Simulation summary

In the lab, Ta (Im-3m) shows an electron–phonon coupling constant of 0.65. According to r2SCAN meta-GGA, body-centered cubic tantalum has an electron-phonon mass enhancement parameter λ of 1.018 and an electronic mean free path ℓ at room temperature of 3.362 nm. According to r2SCAN meta-GGA, NaPb2IO6 in No. 14 has a formation enthalpy of -1.07 eV/atom. According to PET-OMAD, Reuss's bound at 300 K (on a structure that the potential relaxed and DFT didn't), ScZrGeAs in No. 63 has a bulk modulus in the Reuss approximation at room temperature computed with a machine-learned force field of 97 GPa. According to r2SCAN meta-GGA, NaScPt2 in No. 225 has a formation enthalpy of -0.75 eV/atom. At the WC level, LiCu2Si in Fm-3m (on the lattice of LiCu2Ge) shows a N(E) within ~0.2 eV of E_F of 0.236 states/eV per atom and a Fermi-surface average of v_F of 10.41 10⁵ m/s. Measurements on FeS2 (pyrite, cubic, Pa-3) at ambient pressure find a highest zone-centre phonon of 430 cm⁻¹ (single crystal, 300 K, micro-Raman). At the GGA-PBEsol level, pyrite iron(II) disulfide (at 15 GPa) (remark: without LO-TO splitting) shows a highest optical phonon frequency at Γ of 488 cm-1. At the DD-r2SCANH with spin-orbit coupling level, MgZnO2 in No. 123 shows an offset of the lowest direct gap above the band gap computed with DD-r²SCANH of 1.22 eV. According to r2SCAN meta-GGA, LaBiO2Cl2 in No. 129 has a formation enthalpy of -2.45 eV/atom.